rhombohedral germanium carbide (GeC) in R-3m, under uniaxial strain of +1.2% in the [0001] direction by GFN1-xTB (tight binding) -> V/N 13.0 Å³/atom
gamma-lithium metaborate by DFT-r2SCAN -> ρ_calc 2.90 g/cc, decomposition energy ΔE_d (compound minus competing phases) -25 meV/atom, atomization energy per atom 5.92 eV per atom [measured: LiBO2 (P21/c): density = 2.18 g/cm³]
zincblende lithium iodide in F-43m by r²SCAN+rVV10 -> V/N 32.1 Å³/atom [measured: LiI (Fm-3m): volume = 27.00 Å³/atom (diffraction)]
triclinic KMg(CO₃)(HCO₃)·H₂O in P1 by DFT-r2SCAN -> calculated smallest direct band-gap energy E_g,dir 5.18 eV
Li2PdCl6 in R-3 by vdW-DF-cx -> E_f -1.21 eV per atom
hexagonal AgAl₂Ti in P-6m2 by DFT-PBEsol -> directionally averaged resistivity–mean free path product 17.12 10⁻¹⁶ Ω m², resistivity–mean free path product in the basal plane 13.02 10⁻¹⁶ Ω m², ρ_0 × λ (∥ c) 46.13 10⁻¹⁶ Ω m², Poisson's ratio (Voigt–Reuss–Hill average) 0.264, v_L (polycrystal) 6.089 km/s, v_t (polycrystal) 3.450 km/s
trigonal AgIn in P-3m1 by DFT-PBEsol (remark: without LO-TO splitting) -> ω_max(Γ) 160 cm^-1
tetragonal BaP₂Ru₂ in I4/mmm by DFT-r2SCAN -> ρ_ph(300 K) along the most conductive axis 18.32 micro-ohm cm, ratio of the resistivity along the least conductive direction to that along the most conductive 1.65, r2SCAN electron-phonon resistivity at 77 K in the Ziman approximation 2.85 micro-ohm cm, temperature coefficient of the phonon-limited resistivity at 300 K in r2SCAN 0.39 % per K, Drude momentum relaxation time at T = 300 K calculated with r²SCAN 20.7 fs, intraband plasma energy at the r2SCAN level 3.35 eV
beta′-AgMg, under biaxial strain of +4.5% in the (001) plane, other dimensions fixed by PET-MAD-S 1.6 (machine-learned potential) (remark: without LO-TO splitting) -> ω_max(Γ) 171 cm^-1
hexagonal LiMgPt₄ in P-6, +2.4% equibiaxial strain in (0001) by MACE-MPA-0 (machine-learned potential) -> E(ε) − E(0) 14.98 meV/atom, average in-plane stress (tensile positive) 6.118 GPa
tetragonal AcMg₂Pd₂ in P4/nmm by DFT-r2SCAN -> calculated E_gap 0.00 eV
trigonal CaCl₄Ge₂ in P-3m1 by DFT-r2SCAN -> calculated smallest direct band-gap energy E_g,dir 0.58 eV
NbOs3 in P63/mmc by PET-OMAD, quasi-harmonic to first order (on a structure that the potential relaxed and DFT didn't) -> average linear thermal expansion coefficient at 300 K (machine-learning potential) 8.3 ×10⁻⁶ K⁻¹, average linear CTE (300–1000 K, MLIP) 8.6 ×10⁻⁶ K⁻¹, linear thermal expansion coefficient along the a axis at 300 K from a machine-learning potential 5.8 ×10⁻⁶ K⁻¹, coefficient of thermal expansion in the b direction at 300 K calculated with a machine learning interatomic potential 5.8 ×10⁻⁶ K⁻¹, MLIP-predicted c-axis CTE at 300 K 13.3 ×10⁻⁶ K⁻¹
hexagonal K₂O₅SiZr in P6₃/mmc by G0W0 with the Bethe-Salpeter equation (from r²SCAN) -> calculated G0W0+BSE optical gap 5.09 eV, lowest direct excitonic transition energy from G₀W₀ and the Bethe–Salpeter equation 5.09 eV, calculated exciton binding energy E_b accounted for in the optical band gap 0.93 eV
monoclinic CdHg₂O₂ in C2/m, gap: HSE06, wavelength: 589, thickness: 500 by DFT-r2SCAN -> calculated E_P at the smallest direct gap 0.00 eV
BN in F-43m by GFN1-xTB (tight binding) -> total energy per atom referenced to the wurtzite (B4) structure -23.74 meV/atom